First-principles data

According to DD-RSH-CAM, fluorine substituting for selenium in As₂SeS₂ (#14) has a (1+/0) donor level above the valence band of 1.20 eV, a (1+/0) donor level below the conduction band of 0.76 eV, a (0/1−) acceptor level above the valence band of 1.51 eV and a (0/1−) acceptor level below the conduction band of 0.44 eV.
At the rev-vdW-DF2 level, ZrSeTe (#1) shows a formation energy of -1.1 eV atom⁻¹.
At the r2SCAN+rVV10 level, Rh₂S₃(100) covered by ScAl₃(110) (remark: this method failed a lab check: work of separation) shows a work of separation of 2.30 J/m2.
According to r2SCAN meta-GGA, Au₇InGe₂ (#139) has a gold 5d occupation number per atom of 9.7, a gold 5d band centre (filled states only, Fermi level at zero) of -4.74 eV, an indium 5s occupation number per atom of 1.3, an indium 5s band centre (filled states only, Fermi level at zero) of -6.23 eV, an indium 5p occupation number per atom of 2.4 and an indium 5p band centre (filled states only, Fermi level at zero) of -4.17 eV.
According to r2SCAN+rVV10, I4/mcm Ta5Ge3(101) on Cm ScAl3N4(010) [wurtzite (11-20)] (remark: this method failed a lab check: work of separation) has a work of separation of 2.60 J/m2.
At the r2SCAN meta-GGA level, the AgOF(010) surface (#2) (F termination above Ag) shows an E_CBM − ESS (lowest unoccupied surface state) of 0.39 eV and a mean in-plane tensile surface stress of 0.1 N/m.
According to r2SCAN meta-GGA, Y₂Al₃Sn₄ (#64) has an orbital-resolved DOS at EF for Y 4d (eV⁻¹ per Y atom) of 0.48, an orbital-resolved DOS at EF for Al 3p (eV⁻¹ per Al atom) of 0.15, an orbital-resolved DOS at EF for Sn 5s (eV⁻¹ per Sn atom) of 0.044 and an orbital-resolved DOS at EF for Sn 5p (eV⁻¹ per Sn atom) of 0.20.
Experiment gives TiO2 (phase not stated) a band gap of 3.2 eV (pure). At the r2SCAN+SOC level, TiO2 (Pnma) shows a r²SCAN energy gap with spin-orbit interaction of 3.20 eV.
According to CHGNet 0.3.0 (machine-learned potential), PuTl₃ (#221) ((111) in-plane biaxial strain of +4.5%, no out-of-plane cell relaxation) has an energy relative to the unstrained structure of 32.23 meV/atom and a direction-averaged in-plane stress σip (positive for tension) of 3.092 GPa.
According to r2SCAN meta-GGA, BaAl(BO₃)F₂ (#190) has a bulk modulus divided by modulus of rigidity of 1.84, a longitudinal sound velocity of 5.52 km/s, a shear wave velocity of 3.10 km/s, an average sound velocity of 3.45 km/s, a Debye temperature θD of 447 K and a κL,min of 1.2 W/(m·K).
According to r2SCAN+rVV10, amorphous Si–Al–O (23.3 at.% Si, 12 at.% Al and 64.7 at.% O) (remark: a learned potential made the glass) has an average Al Born effective charge Z* of 2.66 e, an average O Born effective charge Z* of -1.64 e and an average Si Born effective charge Z* of 3.17 e.
According to r2SCAN meta-GGA, Ac₂UO₆ (#71) has a principal component of the electric field gradient at the actinium site of -10.6 ×10²¹ V/m², a ηQ(Ac) of 0.48, a principal component of the electric field gradient at the uranium site of -21.1 ×10²¹ V/m² and a ηQ(U) of 0.75.
At the r2SCAN meta-GGA level, AgTeOF₃ (#86) shows a calculated logarithmic volume derivative of the minimum direct bandgap of -0.19 eV and a bulk modulus (K) of 39.8 GPa.
At the DFT (PBEsol) level, MgCoB₄ (#55) shows an electrical resistivity of a square nanowire 8 nm wide at 300 K of 49.0 micro-ohm cm.
At the r2SCAN meta-GGA level, the Fe₇Sn₈(100) surface (#10) (Sn termination above Fe) shows a work function of 4.4 eV.
According to r2SCAN meta-GGA, Zr₆AlSb₂ (#189) has a calculated energy gap including spin-orbit interaction of 0.00 eV.
At the DFT (PBEsol) level, Mg2TiPb (P4/mmm) shows a bulk modulus K of 66 GPa.
At the r2SCAN meta-GGA level, Cu2TiTe3 (C2/m) shows an orbital-resolved DOS at EF for Cu 3d (eV⁻¹ per Cu atom) of 0.007, an orbital-resolved DOS at EF for Ti 3d (eV⁻¹ per Ti atom) of 0.14, an orbital-resolved DOS at EF for Te 5s (eV⁻¹ per Te atom) of 0.001 and an orbital-resolved DOS at EF for Te 5p (eV⁻¹ per Te atom) of 0.014.
At the r2SCAN meta-GGA level, Y3Al2Ge4 (C2/m) shows an avg. Im ε_inter for λ from 800 to 2500 nm of 19.
At the HISS level, the Sc₂Pd₃Sn₂(112̄0) surface (#160) (11.3 Å thick film) shows a calculated band gap Eg of 0.0 eV.
At the HSE06 hybrid DFT level, TlVO3 (Pbcm) shows a calculated smallest direct band-gap energy Eg,dir of 4.08 eV, a calculated energy gap including spin-orbit interaction of 3.99 eV and a calculated minimum direct band gap with spin-orbit coupling of 4.06 eV.
According to HSE06 hybrid DFT, carbon substituting for oxygen in amorphous Nb₂O₅ (site-averaged) (remark: this method failed its lab check; a learned potential made the glass) has a (2+/1+) double donor level above the valence band of 3.58 eV, a (2+/1+) double donor level below the conduction band of 0.74 eV, a (1+/0) donor level above the valence band of 3.06 eV, a (1+/0) donor level below the conduction band of 1.26 eV, a (2+/0) transition level above the valence band of 3.32 eV and a (2+/0) transition level below the conduction band of 1.00 eV.
According to SevenNet-0 (machine-learned potential), LuZrSbO₆ (#149) has a bulk modulus K of 142 GPa.
According to r2SCAN meta-GGA, MgTa₂O₆ (#65) has a formation energy of -3.1 eV atom⁻¹.
At the PET-OMAD-S (machine-learned potential) level, BaZrP₂ (#166) shows a bulk modulus K of 75 GPa.
At the r2SCAN+rVV10 level, C₈H₁₀N₄O₄ (#2) shows a hole eff. mass (2° from [111̄]) of 6.7 m_e, a hole eff. mass (20° from [11̄0]) of 14 m_e and a hole eff. mass (26° from [011]) of 30 m_e.
Experiment gives K2W2O7 (P21/c) a volume of 14.36 Å³/atom (diffraction). According to r2SCAN meta-GGA, K2W2O7 (P21/c) has a volume of 15 Å³/atom.
At the DFT (PBEsol) level, delafossite LaCuO₂ shows a lowest zone-centre optic mode frequency (negative when imaginary) of 112.8 1/cm.
At the r2SCAN meta-GGA level, HfMn₄Al₈ (#139) shows a N(EF) of 0.46 per eV per atom.
Experiment gives Ti2O3 (R-3c) a density of 4468 kg/m³, or 4.468 g/cm³. According to r2SCAN+U, Ti2O3 (C2/c) has a crystallographic density Dx of 4.40 g/cm^3.
At the r2SCAN meta-GGA level, NbIr3 (Pm-3m) shows an rms atomic displacement of niobium per Cartesian direction at 298 K of 0.051 Å and an rms atomic displacement of iridium per Cartesian direction at 298 K of 0.048 Å.
According to r2SCAN with HSE06 band edges, Al on Be's site in Zn4BeS5 (I-4m2) (remark: further charges may be stable) has a (1+/1−) transition level above the valence band of 3.53 eV and a (1+/1−) transition level below the conduction band of 0.23 eV.